First-principles data

| compound | symmetry | system | method | result | expt. |
|---|---|---|---|---|---|
| cubic Bi$_2$Mg$_6$PN | #225 | - | r2SCAN shifted to the HSE06 gap + spin-orbit coupling | absorption coefficient at 589 nm from direct transitions 27 per μm; η$_{max}$ of an ideal 0.5 μm thick solar cell (direct transitions only) 18.6 % | - |
| beta-gallium(II) sulfide | #194 | - | a model fitted to full electron-phonon transport (PBEsol, on bands fitted to HSE06's) | maximum p-type power factor (direction-averaged, from a model fitted to full matrix elements) 7.2 μW/(cm K²) | - |
| K3Mn2PaSe6 | C2/m | - | r2SCAN+rVV10 shifted to the HSE06 gap | long-wavelength refractive index 2.37; ε$_{inf}$ 5.63; index of refraction n for 589 nm light 2.59; birefringence in the long-wavelength limit 0.221; Δn(589 nm) 0.369; direct-transition absorption onset at α = 1 × 10⁴ cm⁻¹ 2.57 eV | - |
| orthorhombic sodium peroxide (NaO) | #64 | neutral F at an interstitial site, 32-atom cell, O-rich | r2SCAN+D3(BJ) | defect formation enthalpy ΔH$_f$ -2.6 eV | - |
| tetragonal Lu-Ir-Hg compound Lu$_3$Ir$_2$Hg | #123 | - | DFT-r2SCAN | worst-axis resistivity scaling figure of merit ρ$_0$ × λ 17.6 ×10⁻¹⁶ Ω m² | - |
| Zr2Ti5Co2Rh | P4/mbm | - | DFT-r2SCAN | volume 16 Å³ per atom | - |
| Tl2SrO4 | Pnma | - | DFT-r2SCAN | volume 15 Å³ per atom | volume 14.30 Å³/atom (diffraction) |
| (1 2 0) tetragonal HfAl$_4$Sc$_3$La$_8$O$_{24}$ surface | #83 | - | DFT-r2SCAN | surface energy per unit area 1.4 J/m2 | - |
| As$_2$Te$_3$(001) (C2/m)/SrF$_2$(111) (Fm$\bar{3}$m) junction | - | - | r2SCAN+rVV10 | work of separation 0.26 J/m2; shortest interatomic distance across the interface 2.95 angstrom; interfacial dipole energy 0.20 eV | - |
| C14H15N3O | P21 | - | r2SCAN+rVV10 | splitting of the top two valence bands 0.00 eV | - |
| tetragonal rubidium rhenium fluoride RbReF$_8$ | #129 | - | DFT-r2SCAN | mean atoms-in-molecules (AIM) basin volume for Rb 25.3 Å^3; mean atoms-in-molecules (AIM) basin volume for Re 7.5 Å^3; mean atoms-in-molecules (AIM) basin volume for F 13.6 Å^3 | - |
| monoclinic ordered ZnSiAs$_{1.5}$P$_{0.5}$ | #5 | substitutional Eu impurity at the Zn site | r2SCAN with HSE06 band edges | (+1/0) thermodynamic transition level above the valence band edge 0.47 eV; donor ionization energy (+1/0) 1.32 eV | - |
| hexagonal zirconium copper silicide Zr$_3$Cu$_4$Si$_2$ | #189 | - | DFT-r2SCAN | width of the hyperbolic energy window 0.00 eV; CIE 1976 a,b chroma 1; CIE 1976 lightness (L*) 78; CIELAB red–green component -1; CIELAB b* 0.0; lowest plasma energy ħω_p over all polarisations 2.01 eV | - |
| triclinic cesium copper indium bromide CsCuInBr$_6$ | #1 | - | r2SCAN+rVV10 | splitting between the top valence band and the next same-spin band 0.01 eV | - |
| monoclinic CaAsH | #11 | on the lattice of SrAsH | PBEsol0+SOC | lowest optical phonon frequency at Γ (imaginary shown as negative) 72.27 1/cm | - |
| Sr3NdO4 | Pm-3m | - | DFT-r2SCAN | density 5.87 g/cm^3; formation energy ΔE$_{cp}$ relative to the most competing phases 66 meV atom⁻¹; DOS(E$_F$) 0.20 per eV per atom | - |
| triclinic LaFeO$_4$ | #2 | - | r2SCAN+U | G 45.0 GPa; E-modulus 119 GPa; Poisson's ratio σ 0.33; density 5.52 g/cm^3; incompressibility K 111 GPa; universal elastic anisotropy (A$_U$) 1.1 | - |
| tetragonal Al$_2$RhCoFe$_2$Ti$_2$ | #115 | - | DFT-r2SCAN | theoretical electronic band gap 0.2 eV | - |
| rhombohedral CuBa$_2$O$_2$Br | #166 | - | r2SCAN+rVV10 | m$_e$* 1.10 m_0 | - |
| tetragonal ordered ZnSn$_{0.5}$Si$_{0.5}$P$_2$ | #82 | substitutional As impurity at the Si site, in the growth that favours it most | r2SCAN with HSE06 band edges | formation energy in the +1 charge state with the Fermi level at the valence band maximum 0.20 eV; formation energy in the 0 charge state with the Fermi level at the valence band maximum 1.50 eV; formation energy in the -1 charge state with the Fermi level at the valence band maximum 3.21 eV | - |
| spinel Cr$_2$CuTe$_4$ | - | - | r2SCAN+rVV10 | mean atoms-in-molecules (AIM) charge on Cu 0.23 e; mean atoms-in-molecules (AIM) charge on Cr 0.98 e; mean atoms-in-molecules (AIM) charge on Te -0.55 e | - |
| orthorhombic lithium plutonium selenide Li$_5$PuSe$_4$ | #71 | - | DFT-r2SCAN | volume 22 Å³ per atom | - |
| orthorhombic FeN$_2$H$_6$PO$_4$ | #62 | - | DFT-HSE06 | theoretical direct gap E$_g$^dir 4.08 eV | - |
| monoclinic rubidium manganese selenide RbMn$_5$Se$_8$ | #12 | - | DFT-r2SCAN | electronic density of states at the Fermi level N(E$_F$) 0.45 per eV per atom | - |